First-principles data

Within DFT-r2SCAN, Ge2B2O5 (P1, No. 1) (at 600 K) is found to have a phonon frequency below which 50% of the heat is carried for a grain size of 100 nm of 49 cm^-1 and a phonon frequency below which 90% of the heat is carried for a grain size of 100 nm of 253 cm^-1. Within DFT-r2SCAN, La2Au3ZnGe4 (P-4m2, No. 115) is found to have a crystallographic density Dx of 9.79 g/cm3. Within r²SCAN shifted to the HSE06 gap, La2CuP2O (C2/m) is found to have a calculated offset of the absorption onset above the band gap of 0.18 eV, an α_direct at λ = 589 nm of 17 per μm and an ideal solar cell efficiency for a 0.5 μm thick absorber with direct absorption only of 5.3 %. Within DFT-r2SCAN, Sc3RuIn (Fmmm, No. 69) is found to have a resistivity × MFP, worst axis of 28.8 ×10⁻¹⁶ Ω m². In experiments on MgTe (P63mc) at ambient pressure, the volume is 32.42 Å³/atom (diffraction). NaCl-type MgTe (at 2 GPa) was studied in PET-OMat-S (machine-learned potential), where its mean atomic volume equals 25.7 Å³/atom. Within r²SCAN + spin-orbit coupling, Cu2SO4 (Fddd) is found to have a σaa/τ at zero doping and T = 900 K of 0.00062 ×10¹⁸ per Ω m s, a relaxation-time-normalized electrical conductivity of the undoped crystal parallel to the b axis at 900 K of 0.0011 ×10¹⁸ per Ω m s and an intrinsic c-axis conductivity per unit relaxation time (σc/τ) at T = 900 K of 0.00052 ×10¹⁸ per Ω m s. Within MACE-MPA-0+D3(BJ) (machine-learned potential), the point defect In_Ga (site 4 of 4) in Ga4Al2P3Sb3 (P3m1, No. 156) (1 in 12) is found to have a substitution energy of 0.11 eV. CoRuAlSi (Pmmm, No. 47) was studied in DFT-r2SCAN, where its resistivity × MFP, worst axis equals 37.1 ×10⁻¹⁶ Ω m².